compound  symmetry  system  method  remark  result  expt.
Fe2Ca3Si4O14  C2/c  -  r²SCAN+U shifted to the HSE06 gap  -  photon energy at which the direct absorption coefficient reaches 1 μm⁻¹ 3.34 eV; calculated onset–gap separation (E_onset − E_gap) 0.04 eV; photon energy at which the direct absorption coefficient reaches 10 μm⁻¹ 3.51 eV; absorption coefficient at 589 nm from direct transitions 0.00 per μm; ideal solar cell efficiency for a 0.5 μm thick absorber with direct absorption only 1.9 %  -
melt-quenched amorphous Sn0.63In0.37O1.815  -  -  r²SCAN+rVV10  a learned potential made the glass  mass density 6.74 g/cm³  -
PaAgSrS4  Imma  -  r²SCAN+rVV10  -  electron DOS effective mass 13 m_0; CB effective density of states at 300 K 1.2e+21 cm⁻³; energy distance from the lowest conduction band to the next 0.00 eV; effective mass of holes 1.1 m_0; density of states effective mass of holes 1.3 m_0; effective DOS N_v (T = 300 K) 3.5e+19 cm⁻³  -
ordered Cd0.6Zn0.4S0.4Te0.6  Imm2  (1 0 0)-oriented surface, 6.4 Å film  GGA-PBEsol  -  E_vac − E_CBM 4.0 eV  -
anatase-type TaON  -  -  r²SCAN + spin-orbit coupling  -  spin-orbit-induced spin splitting in the valence band 2 meV; magnitude of the conduction-band spin splitting 11 meV; coefficient α of the linear-in-k spin splitting in the conduction band 0.31 eV Å  -
β-MoHg2O4  -  -  HSE  -  calculated smallest direct band-gap energy E_g,dir 2.73 eV; calculated energy gap including spin-orbit interaction 2.72 eV; calculated direct band gap with SOC 2.72 eV  -
CuCo4Ti  F-43m  -  LDA  -  D(E) averaged from about 0.4 eV below to about 0.4 eV above E_F 1.340 states/eV per atom; spin polarisation near the Fermi level -48.78 %; largest local magnetic moment (spin contribution) 1.053 μB  -
Zr2CaS4  Cmcm  -  r²SCAN  -  dip position in the reflection spectrum 440 nm; dip reflectivity R_dip 21 %  -
PdMoHf4  P4/mmm  -  r²SCAN  -  mean Bader effective charge Q_B of Hf 0.69 e; mean Bader effective charge Q_B of Mo -1.19 e; mean Bader effective charge Q_B of Pd -1.58 e  -
Fe23O25  P-1  -  r²SCAN+U shifted to the HSE06 gap  -  n_∞ 2.34; electronic contribution to the dielectric constant 5.48; refractive index n (λ = 589 nm) 2.36; long-wavelength birefringence 0.152; Δn at 589 nm 0.368; photon energy at which the direct absorption coefficient reaches 1 μm⁻¹ 1.63 eV  Fe0.92O (alloy, Fm-3m): electronic permittivity 10.8 (295 K, infrared reflectivity)
V2MnSi6  C222  (201) surface  r²SCAN  -  surface energy 1.9 J/m²  -
Ga2Se3  C2/m  -  r²SCAN and r²SCAN+rVV10  -  maximum polar-mode LO frequency ω_LO 304 cm^-1  -
Co2O3H3Cl  C2/m  (1 0 0)-oriented surface, top layer Cl, then OH, from the bulk band edges  r²SCAN+U  -  E_vac − E_CBM 3.0 eV  -
Eu3RbF10  Fm-3m  -  r²SCAN  -  shear modulus G 40.5 GPa; Young modulus 105 GPa; Poisson's coefficient ν 0.30; ρ 5.84 g/cm³; B 87.3 GPa; universal anisotropy index (5G_V/G_R + K_V/K_R − 6) 0.03  -
Rb2Cd2Be3F12  P213  -  r²SCAN  -  dE_g/dP 24.5 meV/GPa; calculated V(dE_g/dV) -0.78 eV; calculated a_V (lowest direct gap) -0.98 eV; B 31.8 GPa  -
NiFe3  Pm-3n  -  r²SCAN  -  magnetic moment 2.3 μ_B/atom  -